Computed values

ordered Mg₀.₅Zn₀.₅O (R3̄m, rhombohedral), -0.8% uniaxial strain along [1-100] | PBEsol | polycrystalline longitudinal sound velocity 7.379 km/s | isotropic aggregate VS 4.015 km/s | elastic Debye temperature θD 629.7 K
HfPdPb (F-43m) | PET-OMAD-S (machine-learned potential) | polycrystalline longitudinal sound velocity 3.684 km/s | isotropic aggregate VS 1.886 km/s | elastic Debye temperature θD 226.2 K
TiSiC2 (P-4m2), +2% biaxial strain in the (110) plane | PBEsol | polycrystalline longitudinal sound velocity 8.395 km/s | isotropic aggregate VS 3.832 km/s | elastic Debye temperature θD 566.0 K
YPtP (F-43m) | PBEsol | polycrystalline longitudinal sound velocity 4.151 km/s | isotropic aggregate VS 1.566 km/s | elastic Debye temperature θD 194.6 K
ordered CaTe₀.₅S₀.₅ (P4/mmm, tetragonal) | PBEsol | polycrystalline longitudinal sound velocity 4.925 km/s | isotropic aggregate VS 2.905 km/s | elastic Debye temperature θD 319.0 K
TiNbMoAl (F4̄3m, cubic), on the lattice of TiNbMoRu | SevenNet-0 (machine-learned potential) | polycrystalline longitudinal sound velocity 5.465 km/s | isotropic aggregate VS 1.744 km/s | elastic Debye temperature θD 235.3 K
zinc-blende CdTe | PBEsol | polycrystalline longitudinal sound velocity 3.209 km/s | isotropic aggregate VS 1.544 km/s | elastic Debye temperature θD 159.2 K; vs measured: longitudinal speed of sound = 3.08 km/s, transverse speed of sound = 1.7 km/s (zincblende, 300 K), Debye temperature = 164 K (sphalerite, 0 K)
rock-salt SnTe (Fm3̄m, cubic) | PBE | polycrystalline longitudinal sound velocity 3.285 km/s | isotropic aggregate VS 1.880 km/s | elastic Debye temperature θD 194.4 K; vs measured: longitudinal speed of sound = 3005 m/s, transverse speed of sound = 1838 m/s, Debye temperature = 140 K (cubic)
BN (F-43m), at 10 GPa | PET-OMAD-S (machine-learned potential) | polycrystalline longitudinal sound velocity 15.51 km/s | isotropic aggregate VS 9.825 km/s | elastic Debye temperature θD 1801 K; vs measured: BN (F-43m) at ambient pressure: Debye temperature = 1860 K (calorimetric, T→0 limit from published cryogenic heat capacities); BN (zinc blende, F-43m) at ambient pressure: longitudinal speed of sound = 16000 m/s (orientational average, inelastic X-ray scattering), transverse speed of sound = 11200 m/s (orientational average, inelastic X-ray scattering)
NaCl-type CsH | PET-OMAD-S (machine-learned potential) | polycrystalline longitudinal sound velocity 2.234 km/s | isotropic aggregate VS 1.349 km/s | elastic Debye temperature θD 142.0 K
D022 TaGa₃, on the lattice of TaAl3 | PBEsol | polycrystalline longitudinal sound velocity 4.843 km/s | isotropic aggregate VS 2.829 km/s | elastic Debye temperature θD 374.0 K
zinc-blende ZnS (F4̄3m, cubic), +4.5% shear strain between [001] and [110] | PBEsol | polycrystalline longitudinal sound velocity 5.450 km/s | isotropic aggregate VS 2.856 km/s | elastic Debye temperature θD 355.6 K; vs measured: unstrained ZnS (sphalerite, F-43m): longitudinal speed of sound = 5.38 km/s (isotropic polycrystalline average), transverse speed of sound = 2.56 km/s (mean value for mineral); unstrained ZnS (zincblende, F-43m): Debye temperature = 315 K
Cs₂HfI₆ (Fm3̄m, cubic) | PET-MAD-S 1.6 (machine-learned potential) | polycrystalline longitudinal sound velocity 1.894 km/s | isotropic aggregate VS 1.049 km/s | elastic Debye temperature θD 98.07 K
zinc-blende ZnSe (F4̄3m, cubic) | PBEsol | polycrystalline longitudinal sound velocity 4.418 km/s | isotropic aggregate VS 2.333 km/s | elastic Debye temperature θD 275.4 K; vs measured: longitudinal speed of sound = 4.27 km/s (298 K), transverse speed of sound = 2.46 km/s, Debye temperature = 276 K (calorimetric, T→0 limit from published cryogenic heat capacities)
diamond cubic Si (Fd-3m) | PBEsol | polycrystalline longitudinal sound velocity 8.691 km/s | isotropic aggregate VS 5.139 km/s | elastic Debye temperature θD 623.9 K; vs measured: longitudinal speed of sound = 8.95 km/s (298 K, isotropic average from elastic moduli), transverse speed of sound = 5.344 km/s (cubic, 0 K), Debye temperature = 645 K (diamond, 300 K)
wurtzite AlN (P6₃mc, hexagonal), -1.2% uniaxial strain along [1-100] | PBEsol | polycrystalline longitudinal sound velocity 10.59 km/s | isotropic aggregate VS 6.053 km/s | elastic Debye temperature θD 916.8 K; vs measured: unstrained AlN (P63mc): longitudinal speed of sound = 10570 m/s, or 10.57 km/s, transverse speed of sound = 6.27 km/s (ceramic, hot pressed, 1% porosity), Debye temperature = 966 K (single crystal, from elastic constants, average of measured single-crystal elastic constants)